DFT results

Ge3 Ir2 Te3 (R3̄) was studied in r2SCAN, where its calculated band gap equals 0.86 eV.
Within r2SCAN, Ge2 Mn2 Zr1 (I4/mmm) is found to have a calculated band gap of 0.00 eV.
As measured, UO3 (Pm-3m) has a band gap of 2.17 eV (experimental value quoted from Idriss). Within DD-r²SCANH, uranium trioxide (Pm3̄m) is found to have a calculated band gap of 3.56 eV.
B1 La1 Pt1 Rh2 (P4/mmm) (in the unit cell of YRh₂PtB) was studied in r2SCAN, where its calculated band gap equals 0.00 eV.
Be1 Ir2 Se4 (Fd3̄m) was studied in HSE06, where its calculated band gap equals 1.38 eV.
Sc4Te7Se (P1) was studied in HSE06 (remark: doubtful), where its calculated band gap equals 0.31 eV.
In the lab, BaS3 (P-421m) shows a band gap of 2.51 eV (nanostructure, diffuse reflectance). barium trisulfide (P4̄2₁m) was studied in HSE06, where its calculated band gap equals 2.47 eV.
A disordered solid solution of Mo(Te₀.₉₃₃₅O₀.₀₆₆₅)₂ (P6₃/mmc) was studied in HSE06 (remark: The cell didn't keep the structure that is given, since its atoms moved up to 0.9 Å from their sites, so its values are those of a distorted form), where its calculated band gap equals 1.21 eV.
MgZr (Pmmn) was studied in r2SCAN, where its calculated band gap equals 0.00 eV.
As1 B2 P1 (P4̄m2) (under 8 GPa) was studied in r2SCAN, where its calculated band gap equals 1.24 eV.
Within HSE06, Ag1 Cl4 K2 Na1 (Imma) is found to have a calculated band gap of 4.61 eV.
Within HSE06, the (101̄0) surface of Ga1 Y1 Zn2 (P6₃/mmc) (3.7 Å thin film) is found to have a calculated band gap of 0.00 eV.
Au6 Mn1 Pt2 (C2/m) was studied in r2SCAN, where its calculated band gap equals 0.00 eV.
Al1 Cu4 Pd4 (I4/mmm) was studied in r2SCAN, where its calculated band gap equals 0.00 eV.
Experimentally, Cu2HgSnSe4 (I-42m) has a band gap of 0.17 eV (stannite, 300 K, direct). Within HISS, stannite Cu2HgSnSe4 (I-42m) is found to have a calculated band gap of 0.80 eV.
Within LDA, ordered SrIrGe₀.₅Si₀.₅ (P4mm) (remark: doubtful: it relaxed to a cell whose proportions differ from the given one's by over 8%) is found to have a calculated band gap of 0.00 eV.